DFT results

We ran DD-RSH-CAM on interstitial H in Sn5(BF4)F9 in P21/c and found that its (+1/-1) thermodynamic transition level above the valence band edge is 3.83 eV and its (+1/-1) thermodynamic transition level below the conduction band edge is 2.65 eV.
We ran DFT (r2SCAN) on Ba2PdGa3Sn4 in P-4m2 and found that its computed band gap with SOC is 0.00 eV.
When NbWMo2Si2Ge6 in Imm2 is calculated with DFT-PBEsol, the DOS within ~0.4 eV of E_F is 0.298 states/eV per atom.
When Ba₃In₂As₄ in C2/m is calculated with r2SCAN+rVV10, the root-mean-square displacement of Ba along one axis at 298 K is 0.129 angstrom, the root-mean-square displacement of In along one axis at 298 K is 0.118 angstrom and the root-mean-square displacement of As along one axis at 298 K is 0.119 angstrom.
We ran r2SCAN with HSE06 band edges on a C substitutional on O (C(O)) in tetragonal BaO₂ in I4/mmm (assuming phase equilibrium with the bulk decomposition products) and found that its formation energy in the +1 charge state with the Fermi level at the valence band maximum is 4.13 eV, its formation energy in the 0 charge state with the Fermi level at the valence band maximum is 5.26 eV, its formation energy in the -1 charge state with the Fermi level at the valence band maximum is 8.95 eV and its formation energy in the -2 charge state with the Fermi level at the valence band maximum is 13.14 eV.
When Sc₂Se₃ in Fddd (T/K = 300) is calculated with DFT (r2SCAN), the κ_ph is 4.0 W/m·K, the isotopically pure lattice thermal conductivity is 4.1 W/m·K, the phonon thermal conductivity κ_ph in grains of size 100 nm is 2.4 W/m·K, the lattice contribution to the thermal diffusivity is 2.5 mm²/s, the volumetric heat capacity at constant volume is 1.61 MJ/(m³ K) and the anharmonic phonon linewidth as a percentage of phonon frequency (weighted by heat capacity) is 1.4.
We ran r2SCAN+rVV10 with HSE06 band edges on cubic AuZn (100) on tetragonal BaHCl (001) (remark: this method failed a lab check: a barrier's change between two metals on one substrate) and found that its φ_Bn is 1.14 eV and its φ_Bp is 3.29 eV.
When Y8BSe4S3 in R-3m is calculated with DFT (r2SCAN), the unscreened Drude ħω_p is 2.84 eV, the minimum unscreened plasma energy over polarizations is 2.40 eV, the lowest plasmon energy ħω_pl is 17.14 eV, the plasmonic quality factor −ε_1/ε_2 at 633 nm is 0.40, the solar energy absorption of an opaque layer is 52 % and the visible transmittance T_vis at a film thickness of 10 nm is 63 %.
When Sb on Se's site in Ba2P2Se6 in P21/c (site 4e at 0.33 0.52 0.26) is calculated with hybrid DFT (HSE06), the (+3/+2) thermodynamic transition level above the valence band edge is 0.31 eV, the (+3/+2) thermodynamic transition level below the conduction band edge is 2.82 eV, the (+2/+1) thermodynamic transition level above the valence band edge is 0.50 eV, the (+2/+1) thermodynamic transition level below the conduction band edge is 2.63 eV, the (+1/0) thermodynamic transition level above the valence band edge is 0.97 eV and the (+1/0) thermodynamic transition level below the conduction band edge is 2.16 eV.
When an O-site vacancy (V(O)) in Na₂HfSi₂O₇ in P1̄ (Wyck. 2i, x/a = 0.32, y/b = 0.78, z/c = 0.04) is calculated with r2SCAN with HSE06 band edges, the E_ZPL (electron capture, initial charge +1) is 3.48 eV, the lattice relaxation energy for electron capture by the +1 charge state is 1.72 eV, the avg. phonon energy (e⁻ capture at q = +1) is 65 meV, the lower-bound estimate of the Huang–Rhys parameter S for electron trapping in charge state +1 is 26.4, the classical barrier for electron capture by multiphonon emission at a center of charge +1 is 0.45 eV and the PL peak position for radiative electron capture by the +1 charge state is 1.75 eV.
We ran hybrid DFT (HSE06) on TiGeO₄(110) surface in C2/m (7.0 Å thin film) and found that its surface IP is 8.78 eV.
We ran DFT (r2SCAN) on Pr2Cu2Cd in C2/m and found that its worst-axis ρ_0λ is 17.7 ×10⁻¹⁶ Ω m².
We ran DFT-PBEsol on La₃ScLu₄S₁₂ in Pm and found that its conduction-band effective mass is 2.23 m_e.
When CaWSbO6 in C2/c is calculated with r2SCAN+U, the conduction-band density-of-states effective mass is 3.6 m_e, the 300 K effective density of conduction-band states N_C is 1.7e+20 cm^-3, the spacing of the two lowest conduction bands in the spin channel of the CBM is 0.00 eV, the hole effective mass is 8.1 m_e, the valence-band density-of-states effective mass is 6.2 m_e and the N_v at 300 K is 3.9e+20 cm^-3.
When KAg₃TiTe₄ in P4̄3m is calculated with hybrid DFT (HSE06), the computed band gap E_g is 2.00 eV.
When Ba₃Pt₂O₇(010) surface in Cc (terminated by BaO over BaPt) is calculated with DFT (r2SCAN), the isotropic part of the surface stress tensor (positive for tension) is 0.7 N/m.
We ran DFT-PBEsol on Hf₂RhAu in P4/mmm and found that its single-crystal elastic constant C13 is 170.1 GPa, its single-crystal elastic constant C33 is 225.1 GPa, its single-crystal elastic constant C44 is 46.31 GPa, its Poisson's ratio from the Hill-averaged bulk and shear moduli is 0.418, its polycrystalline longitudinal sound velocity is 3.672 km/s and its polycrystalline transverse sound velocity is 1.378 km/s.
When Y₅Mo₂O₁₂ in Pmn2₁ (T/K = 300) is calculated with r2SCAN+U, the κ_ph is 4.2 W/m·K, the isotopically pure lattice thermal conductivity is 4.2 W/m·K, the phonon thermal conductivity κ_ph in grains of size 100 nm is 2.7 W/m·K, the lattice contribution to the thermal diffusivity is 1.7 mm²/s, the volumetric heat capacity at constant volume is 2.45 MJ/(m³ K) and the anharmonic phonon linewidth as a percentage of phonon frequency (weighted by heat capacity) is 2.6.
When a K substitutional on Ba (K(Ba)) in BaAg₂GeSe₄ in I222 is calculated with r2SCAN+rVV10 with HSE06 band edges (remark: Its formation energy is below zero at every Fermi level, so either the crystal takes up this defect in bulk, or a competing phase that would limit it isn't listed), the (0/-1) thermodynamic transition level above the valence band edge is 0.04 eV and the (0/-1) thermodynamic transition level below the conduction band edge is 0.89 eV.
When Cu₄BeP₂ in Ibam is calculated with DFT (r2SCAN), the V/N is 12.0 Å³ per atom.
We ran r2SCAN shifted to the HSE06 gap on Ba₆AmCl₂F₁₂ in P6̄ and found that its zero-frequency electronic refractive index is 1.64, its ion-clamped dielectric constant is 2.68, its real part of the complex refractive index at 589 nm is 1.66, its long-wavelength refractive-index anisotropy is 0.010, its Δn(589 nm) is 0.013 and its direct absorption onset at α = 1 μm⁻¹ is 3.74 eV.
When monoclinic WP₂ (+3% [100] uniaxial strain) is calculated with DFT-PBEsol, the V/N is 14.7 Å³ per atom. In the lab, unstrained WP2 (C2/m) shows a volume of 14.60 Å³/atom (diffraction).
We ran PET-OMAD-S (machine-learned potential) on Ta₂WB₆ in R3̄m (remark: doubtful: the cell and its end members may not have kept one structure) and found that its excess enthalpy over a mechanical mixture of P6/mmm TaB₂ and P6/mmm WB₂ is 2.053 meV atom⁻¹.
When LaMg₄Ni in Pmma is calculated with DFT (r2SCAN), the lanthanum 5d density of states at the Fermi energy per eV per lanthanum atom is 1.58, the lanthanum 4f density of states at the Fermi energy per eV per lanthanum atom is 0.11 and the nickel 3d density of states at the Fermi energy per eV per nickel atom is 0.48.